Q: What does r2SCAN with HSE06 band edges give for a native Na interstitial in rhombohedral NaSn2(PO4)3 (space group R-3c) (in the growth that favours it most)?
A: The defect formation energy with EF halfway between the VBM and CBM is -0.32 eV.

Q: What does PBE0 give for Sn on In's site next to a vacancy of Ga in InGaZnO4 (space group P2/m) (an ordered alloy) (remark: v_Ga can rearrange into a lower defect)?
A: The Eb (> 0 is attractive) for Sn_{In}⁺ + V_{Ga}³⁻ ⇌ (Sn_{In}–V_{Ga})²⁻ is 1.04 eV.

Task: estimate the r2SCAN+rVV10 result for cubic Fr2KYbI6 (space group Fm-3m).
Answer: E_above_hull 35 meV per atom, crystal density 4.86 g/cm³ and formation energy per atom including spin-orbit coupling -1.588 eV atom⁻¹

Task: estimate the r2SCAN shifted to the HSE06 gap result for orthorhombic SrAg2Ta2O7 (space group Immm).
Answer: refractive index along the a axis at 589 nm 2.17, real part of the refractive index for E ∥ b at 589 nm 2.17 and RI at 589 nm (along c) 2.30

Task: estimate the r2SCAN shifted to the HSE06 gap + spin-orbit coupling result for hexagonal BiTa7O19 (space group P6322).
Answer: photon energy at which the direct absorption coefficient reaches 1 μm⁻¹ 4.10 eV, theoretical absorption edge offset above Eg 0.01 eV, photon energy at which the direct absorption coefficient reaches 10 μm⁻¹ 4.21 eV, α at 589 nm (direct transitions only) 0.00 per μm and ideal solar cell efficiency for a 0.5 μm thick absorber with direct absorption only 0.0 %

Q: What does r2SCAN with HSE06 band edges give for interstitial H in monoclinic ordered In0.5Ga1.5O3 (space group Cm) (remark: The perfect crystal gains by a distortion that a defect or a carrier set off in another calculation, so it is probably unstable at 0 K, and these numbers are for the undistorted form)?
A: The (+/0) level relative to the valence band maximum is 3.33 eV and the (+/0) level's depth below the conduction band minimum is 0.02 eV.

Q: What does r2SCAN+rVV10 give for Ba3UTe7 (space group Imm2)?
A: The atomic volume is 37.6 Å³ per atom.

Task: estimate the PBEsol result for hexagonal SrAg2Al3 (space group P6/mmm).
Answer: elastic stiffness c33 162.6 GPa, elastic stiffness c44 53.09 GPa, isotropically averaged Drude plasma energy 5.290 eV, ωp (basal plane) 5.229 eV, ωp ∥ c 5.409 eV and ρ × λ (directional average) 15.88 10⁻¹⁶ Ω m²

Task: estimate the r²SCAN result for ramsdellite TiO2(001) (O termination above O and Ti, from the bulk band edges).
Answer: VBM depth below vacuum 7.84 eV
Experimentally, TiO2 (P42/mnm) has a surface ionisation energy of 7.57 eV (single crystal, (001) face, UPS work function plus XPS valence-band edge).

Q: What does r²SCAN give for hexagonal Tb3Mn2C6 (space group P63/m)?
A: The ΔEf is -0.37 eV atom⁻¹.

Q: What does r²SCAN give for zircon-type YAsO4 (space group I41/amd)?
A: The theoretical energy gap is 4.77 eV.

Task: estimate the r²SCAN result for tetragonal SrNi2Bi2 (space group I4/mmm).
Answer: atomic volume 23.5 Å³ per atom

Q: What does r²SCAN give for orthorhombic Nb3VMo4 (space group Pmmm)?
A: The unscreened free-electron (Drude) plasma energy is 7.61 eV, the minimum Drude plasma frequency over polarization directions is 6.86 eV, the first (lowest) plasmon energy is 11.14 eV, the −Re(ε)/Im(ε) at a wavelength of 633 nm is 0.10, the αs (opaque sample) is 32 % and the visible transmittance T_vis at a film thickness of 10 nm is 17 %.

Task: estimate the r2SCAN+rVV10 result for monoclinic C9H13N3O5 (space group P21).
Answer: electron effective mass for density of states calculations 12 m_0, Nc at 300 K 9.9e+20 cm^-3, energy difference between the first and second conduction bands 0.00 eV, effective hole mass 16 m_0, hole density-of-states effective mass 12 m_0 and VB effective density of states at 300 K 1.1e+21 cm^-3

Q: What does r2SCAN+rVV10 shifted to the HSE06 gap give for tetragonal Rb2K2SI2 (space group I4/mmm)?
A: The refractive index n (λ → ∞) is 1.69, the ion-clamped dielectric constant is 2.86, the n at 589 nm is 1.75, the long-wavelength refractive-index anisotropy is 0.025, the birefringence (λ = 589 nm) is 0.027 and the photon energy at which the direct absorption coefficient reaches 1 μm⁻¹ is 2.64 eV.

Q: What does HSE06 give for trigonal BaCa2Te3 (space group P-3m1)?
A: The ion-clamped dielectric constant is 5.69, the refractive index is 2.39, the birefringence Δn is 0.020, the sub-bandgap reflectance is 0.167 and the αe is 31.0 Å³ per formula unit.

Q: What does r²SCAN give for monoclinic FeV2S4 (space group C2/m)?
A: The site magnetic moment (max.) is 3.34 μ_B, the Js is 0.00 T, the abs(P(EF)) is 100 % and the energy gain of the FM state over the most stable alternative spin configuration is -54 meV per magnetic atom.

Task: estimate the PBEsol result for monoclinic Cd2Si2Sb3As (space group C2).
Answer: compression modulus 55 GPa

Q: What does r²SCAN give for monoclinic Hg3O2F2 (space group P21/c)?
A: The Hg–O nearest-neighbor distance is 2.04 Å and the Hg–F nearest-neighbor distance is 2.31 Å.

Task: estimate the PET-OMat-S (machine-learned potential) result for SrCa2Cu (space group P4mm).
Answer: elastic stiffness c44 12.10 GPa, Poisson's ratio (Hill) 0.271, polycrystalline longitudinal sound velocity 3.497 km s⁻¹, polycrystalline transverse sound velocity 1.960 km s⁻¹ and θD from elastic constants 200.1 K

Q: What does r²SCAN give for La3NiZn3 (space group Imm2)?
A: The mean La Bader volume is 26.2 Å3, the mean Ni Bader volume is 19.9 Å3 and the mean Zn Bader volume is 24.2 Å3.

Q: What does PBEsol give for CuAu-ordered CuGaS2 (space group P-4m2)?
A: The ΔEf is -0.61 eV atom⁻¹.

Q: What does r2SCAN+rVV10 give for LiCaB3As (space group I4/mmm)?
A: The crystal density is 3.14 g/cm³, the energy relative to competing phases is 13 meV per atom, the atomisation energy per atom is 4.99 eV atom⁻¹ and the total DOS at the Fermi energy is 0.07 per eV per atom.

Q: What does r²SCAN give for tetragonal TiTaPt2 (space group P4/mmm)?
A: The Drude plasma energy ħΩ_p is 5.63 eV, the root-mean-square Fermi velocity is 5.28 ×10⁵ m/s, the interconnect figure of merit ρλ is 9.32 ×10⁻¹⁶ Ω m², the lowest Drude plasma frequency is 5.12 eV, the maximum plasma frequency is 6.52 eV and the resistivity–mean free path product along the best axis is 7.78 ×10⁻¹⁶ Ω m².

Task: estimate the r²SCAN result for Ge on Si's site next to Ge on Si's site in β-Si3N4 (space group P63/m).
Answer: (0/2-) level relative to the valence band maximum 3.95 eV

Task: estimate the PET-OMat-S+D3(BJ) (machine-learned potential) result for monoclinic LiO (space group C2/m) (-3.6% uniaxial strain along [010], other dimensions held).
Answer: strain energy 4.935 meV per atom and σ (uniaxial, tension positive) -5.049 GPa

Q: What does r²SCAN give for monoclinic Sr2YOsO6 (space group P21/c)?
A: The C11 is 235 GPa, the C12 is 134 GPa, the C13 is 93.9 GPa, the C22 is 238 GPa, the C23 is 81.1 GPa and the C33 is 287 GPa.

Q: What does r2SCAN+rVV10 give for monoclinic Sn2S3 (space group P21/m) (at 300 K)?
A: The median heat-carrier speed in the most thermally conductive direction is 1.7 km s⁻¹ and the median τ of heat-carrying phonons along the κ_max direction is 7.6 ps.

Task: estimate the evGW0 result for monoclinic Ga4SnSe7 (space group Pc) (on the r2SCAN+rVV10 structure).
Answer: theoretical direct gap Eg^dir 3.22 eV
When Ga4SnSe7 (Pc) is measured, the band gap is 2.55 eV.

Q: What does r²SCAN give for rhombohedral AuInGa2 (space group R3m)?
A: The electron occupation of the 5d subshell per gold atom is 9.5, the occupied Au 5d band center relative to the Fermi level is -5.35 eV, the electron occupation of the 5s subshell per indium atom is 1.2, the occupied In 5s band center relative to the Fermi level is -4.78 eV, the electron occupation of the 5p subshell per indium atom is 1.6 and the occupied In 5p band center relative to the Fermi level is -4.20 eV.

Q: What does r²SCAN give for hexagonal Sc2Ni3Ge (space group P63/mmc)?
A: The imaginary part of the interband dielectric function at 0.5 eV is 78, the imaginary part of the interband dielectric function at 0.75 eV is 47, the imaginary part of the interband dielectric function at 1 eV is 40, the imaginary part of the interband dielectric function at 1.25 eV is 33, the imaginary part of the interband dielectric function at 1.5 eV is 27 and the imaginary part of the interband dielectric function at 2 eV is 21.

Task: estimate the r2SCAN+rVV10 with HSE06 band edges result for a cubic LaAlO3(110)/cubic ZrCoBi(110) heterostructure.
Answer: valence band discontinuity ΔEv (positive if higher in the film) -3.23 eV and conduction band discontinuity ΔEc (positive if higher in the film) 0.344 eV